Computed values

ordered PbTe0.5Se0.5 (R-3m, no. 166) was studied in r2SCAN+rVV10, where its cell volume per atom equals 31.4 Å^3/atom. CaMgPO4F (C2/c, no. 15) (sheared by +3.38% between the [100] and [010] axes) was studied in DFT (PBEsol) (remark: without LO-TO splitting), where its highest-frequency Γ mode without LO–TO splitting equals 1042 1/cm. Within DFT (r2SCAN), Zr6AuC4 (Cmcm, no. 63) is found to have a number of 4d electrons per zirconium atom in filled states of 2.9, a number of 5d electrons per gold atom in filled states of 9.4, a normalized first moment of the occupied Au 5d projected density of states about E_F of -5.55 eV, a number of 2p electrons per carbon atom in filled states of 3.3 and a normalized first moment of the occupied C 2p projected density of states about E_F of -2.83 eV. Within DFT (r2SCAN), MnPtPaO6 (C2/c, no. 15) is found to have a max. atomic-sphere spin moment m_s of 3.31 Bohr magnetons and an E(best non-AM order) − E(best AM order) of -13 meV per magnetic atom. A sheet of Po2Bi2S (bilayer, 0° twist, Po atop Po) was studied in r2SCAN+D4, where its interlayer binding energy E_b of the two sheets equals 0.174 J/m2. spinel magnesium orthogermanate ((001) in-plane biaxial strain of +2%) was studied in DFT (PBEsol), where its minimum optical phonon frequency ω_min at the Γ point (imaginary modes negative) equals 181.3 1/cm, its mean high-frequency relative permittivity equals 3.480, its orientationally averaged refractive index in the long-wavelength limit equals 1.866 and its birefringence (n_e − n_o) equals -0.019. In experiments on unstrained Mg2GeO4 (Fd-3m), the refractive index is 1.769 (powder, at 589 nm, grain immersion in white light). LaPdSi (I41md, no. 109) was studied in DFT (r2SCAN), where its stiffness matrix element C11 equals 145 GPa, its stiffness matrix element C12 equals 65.5 GPa, its stiffness matrix element C13 equals 77.4 GPa, its stiffness matrix element C33 equals 164 GPa, its stiffness matrix element C44 equals 28.5 GPa and its stiffness matrix element C66 equals 31.9 GPa. orthorhombic Zr3AlN (021)/tetragonal TiGa3 (112) was studied in r2SCAN+rVV10, where its work of separation per unit area equals 3.17 J/m2, its minimum atom–atom distance between film and substrate equals 2.51 Å and its work function difference (Zr3AlN minus TiGa3) equals -0.10 eV. La4Ga3Ge (Pmm2) was studied in DFT (r2SCAN), where its G equals 31.4 GPa, its elastic modulus equals 78.6 GPa, its Poisson coefficient equals 0.25, its density ρ equals 6.24 g/cm3, its bulk modulus (K) equals 52.9 GPa and its universal anisotropy factor A_U equals 0.44. Within r2SCAN with HSE06 band edges, a missing Ge atom in Cu2CdGeTe2S2 (C2, no. 5) is found to have a number of unpaired electrons in the +2 charge state of 0.00, a number of unpaired electrons in the +1 charge state of 1, a number of unpaired electrons in the 0 charge state of 0.00 and a number of unpaired electrons in the -2 charge state of 0.00. Within r2SCAN+rVV10, Li6GeI8 (Fm-3m, no. 225) is found to have an E_f of -1.15 eV/atom. cadmium diarsenide (P21/c, no. 14) was studied in r2SCAN+rVV10, where its stiffness matrix element C11 equals 81.0 GPa, its stiffness matrix element C12 equals 42.9 GPa, its stiffness matrix element C13 equals 40.9 GPa, its stiffness matrix element C22 equals 72.7 GPa, its stiffness matrix element C23 equals 24.5 GPa and its stiffness matrix element C33 equals 86.5 GPa.